CuSn co-doped with Fe (3 of 10 Cu sites) and In (1 of 10 Sn sites) / r²SCAN (remark: it fails the test of stability) / volume change vs. the unreacted elements: -4.25 % / formation energy: 0.0197 eV/atom / signed distance to the convex hull of competing phases (negative if stable): 0.056 eV/atom
Zr₈NbBi₂ in #12 / r²SCAN / ΔE_hull: 84 meV atom⁻¹ / cohesive energy: 5.29 eV/atom / N(EF): 0.83 per eV per atom / band value of the electronic specific heat coefficient: 21.6 mJ/(mol K²) / ρ_calc: 8.18 g/cc / energy of formation including the spin-orbit interaction: -0.131 eV/atom
CuSbS in #62 / r²SCAN / ΔE_hull: 39 meV atom⁻¹ / cohesive energy: 3.33 eV/atom / N(EF): 0.015 per eV per atom / band value of the electronic specific heat coefficient: 0.09 mJ/(mol K²) / ρ_calc: 5.36 g/cc / energy of formation including the spin-orbit interaction: -0.199 eV/atom
Sr₂Cu₅Al₅ in #47 / r²SCAN / ΔE_hull: 48 meV atom⁻¹ / cohesive energy: 3.69 eV/atom / N(EF): 0.39 per eV per atom / band value of the electronic specific heat coefficient: 10.9 mJ/(mol K²) / ρ_calc: 4.96 g/cc
amorphous 91.9SiO₂-8.1Y₂O₃ (mol%) / r2SCAN+rVV10 (remark: a learned potential made the glass) / vibrational entropy at room temperature: 1.80 k_B per atom / zero-point energy: 99.0 meV atom⁻¹
Na₃GeTe₃ in #14 / r2SCAN+rVV10 / phonon entropy Sph(50 K): 64.4 J/(mol K) / phonon entropy Sph(100 K): 143.5 J/(mol K) / phonon entropy Sph(200 K): 249.2 J/(mol K) / phonon entropy Sph(298 K): 315.7 J/(mol K) / phonon entropy Sph(600 K): 435.4 J/(mol K) / phonon entropy Sph(1000 K): 524.3 J/(mol K)
Ta₄VNi in #38 / PBEsol+DMFT / Sommerfeld coefficient γ: 17.946 mJ/(mol K²)
PdAuAgSn₂ in #156 / PBEsol+DMFT / Sommerfeld coefficient γ: 3.475 mJ/(mol K²)
Y₆Zn₂Sb in #71 / r²SCAN / ΔE_hull: 88 meV atom⁻¹ / cohesive energy: 3.78 eV/atom / N(EF): 0.60 per eV per atom / band value of the electronic specific heat coefficient: 12.78 mJ/(mol K²) / ρ_calc: 5.26 g/cc / energy of formation including the spin-orbit interaction: -0.424 eV/atom
B3P2Sb in P3m1 / PBEsol / lowest zone-centre optic mode frequency (negative when imaginary): 75.32 cm-1 / average linear thermal expansion coefficient at room temperature: 2.977 ppm/K / Grüneisen γ(300 K): 0.621 / heat capacity Cp at room temperature: 98.70 J/(mol K) / 298.15 K entropy: 90.60 J/(mol K)
L12 ScAl₃ in #221 / r²SCAN / isobaric heat capacity at room temperature: 90.8 J/(mol K) / specific heat (300 K): 0.722 J g⁻¹ K⁻¹ / electronic specific heat Cel: 0.8 J/(mol K)
amorphous 37.6Al₂O₃-33.3Ta₂O₅-29.1HfO₂ (mol%) / r2SCAN+rVV10 (remark: a learned potential made the glass) / vibrational entropy at room temperature: 2.10 k_B per atom / zero-point energy: 78.8 meV atom⁻¹
Zr5Co2Ni in I4/mcm / r²SCAN / ΔE_hull: 116 meV atom⁻¹ / cohesive energy: 5.48 eV/atom / N(EF): 1.10 per eV per atom / band value of the electronic specific heat coefficient: 20.64 mJ/(mol K²) / ρ_calc: 7.30 g/cc
Sr₂AgZn₃ in #44 / r²SCAN / ΔE_hull: 12 meV atom⁻¹ / cohesive energy: 2.07 eV/atom / N(EF): 0.71 per eV per atom / band value of the electronic specific heat coefficient: 10.02 mJ/(mol K²) / ρ_calc: 5.21 g/cc
TiTaMoMn in #216 / r²SCAN / ΔE_hull: 71 meV atom⁻¹ / cohesive energy: 5.46 eV/atom / N(EF): 0.91 per eV per atom / band value of the electronic specific heat coefficient: 8.56 mJ/(mol K²) / ρ_calc: 10.21 g/cc / energy of formation including the spin-orbit interaction: -0.093 eV/atom
SrFe5As3 in Cmcm / r²SCAN / ΔE_hull: 62 meV atom⁻¹ / cohesive energy: 4.07 eV/atom / N(EF): 0.30 per eV per atom / band value of the electronic specific heat coefficient: 6.39 mJ/(mol K²) / ρ_calc: 6.56 g/cc
La₃AgSn₂ in #62 / r²SCAN / ΔE_hull: 25 meV atom⁻¹ / cohesive energy: 4.29 eV/atom / N(EF): 0.41 per eV per atom / band value of the electronic specific heat coefficient: 5.76 mJ/(mol K²) / ρ_calc: 6.69 g/cc / energy of formation including the spin-orbit interaction: -0.762 eV/atom
Sc2RuAl4Ge2 in I4/mmm / r²SCAN / ΔE_hull: 18 meV atom⁻¹ / cohesive energy: 4.72 eV/atom / N(EF): 0.41 per eV per atom / band value of the electronic specific heat coefficient: 8.73 mJ/(mol K²) / ρ_calc: 4.63 g/cc
amorphous 24Bi₂O₃-13Al₂O₃-63TeO₂ (mol%) / r2SCAN+rVV10 (remark: a learned potential made the glass) / vibrational entropy at room temperature: 2.95 k_B per atom / zero-point energy: 62.2 meV atom⁻¹
Ni₆₅Ti₃₅ glass / r²SCAN (remark: a learned potential made the glass; some cells are partly ordered) / N(EF): 0.76 per eV per atom / bare Sommerfeld coefficient: 2.2 ×10⁻⁴ k_B/K per atom
Ta₂MoFe in #225 / PBEsol+DMFT / Sommerfeld coefficient γ: 4.668 mJ/(mol K²)
hexagonal Y₂Fe₁₇ / r²SCAN / ΔE_hull: 12 meV atom⁻¹ / cohesive energy: 4.60 eV/atom / N(EF): 0.54 per eV per atom / band value of the electronic specific heat coefficient: 24.1 mJ/(mol K²) / ρ_calc: 7.16 g/cc; vs observed: density = 7.266 g/cm³ (Th2Ni17 type, X-ray density)
MnRuP4 in P2/m, on the lattice of MnRuAs4 / PBEsol+DMFT / Sommerfeld coefficient γ: 38.874 mJ/(mol K²)
Ti2Co7 in Fmmm / r²SCAN / ΔE_hull: 32 meV atom⁻¹ / cohesive energy: 4.87 eV/atom / N(EF): 0.85 per eV per atom / band value of the electronic specific heat coefficient: 18.09 mJ/(mol K²) / ρ_calc: 7.83 g/cc
beta-Ga₂O₃ / PBEsol / average linear thermal expansion coefficient at room temperature: 5.079 ppm/K / Grüneisen γ(300 K): 0.875 / heat capacity Cp at room temperature: 93.55 J/(mol K) / 298.15 K entropy: 89.95 J/(mol K); vs observed: linear thermal expansion coefficient = 7 10⁻⁶/K, heat capacity = 91.8 J/(mol K) (298 K), standard entropy = 85 J/(mol K) (298.15 K, evaluated compilation)
In-substituted AuAl (1 of 12 Al sites) / r²SCAN / volume change vs. the unreacted elements: 1.89 % / formation energy: -0.3854 eV/atom / signed distance to the convex hull of competing phases (negative if stable): 0.0081 eV/atom
ScNb3Zr2 in P-62m / PBEsol+DMFT / Sommerfeld coefficient γ: 20.760 mJ/(mol K²)
Am₄S₇ in #111 / r²SCAN / ΔE_hull: 59 meV atom⁻¹ / cohesive energy: 4.48 eV/atom / N(EF): 0.80 per eV per atom / band value of the electronic specific heat coefficient: 20.8 mJ/(mol K²) / ρ_calc: 8.17 g/cc / energy of formation including the spin-orbit interaction: -1.813 eV/atom
NaSr₃RhO₆ in #167 / r²SCAN / ΔE_hull: 0.0 meV atom⁻¹ / cohesive energy: 4.90 eV/atom / N(EF): 0.19 per eV per atom / band value of the electronic specific heat coefficient: 4.8 mJ/(mol K²) / ρ_calc: 5.26 g/cc
Rb₄NaCr₃Br₁₂ in #229 / r2SCAN+U+rVV10 / ΔE_hull: 10 meV atom⁻¹ / N(EF): 0.08 per eV per atom / band value of the electronic specific heat coefficient: 3.6 mJ/(mol K²) / ρ_calc: 4.16 g/cc
VWSi₂ in #6 / PET-OMat, harmonic, at constant volume, on a structure that the potential relaxed and DFT didn't / harmonic heat capacity at 298 K by a learned potential: 86.8 J/(mol K)
spinel MnSc₂S₄ / r²SCAN / Cv (T = 50 K): 29.4 J/(mol K) / Cv (T = 100 K): 84.7 J/(mol K) / Cv (T = 200 K): 140.0 J/(mol K) / Cv (T = 298 K): 157.5 J/(mol K) / Cv (T = 600 K): 170.1 J/(mol K) / Cv (T = 1000 K): 172.9 J/(mol K)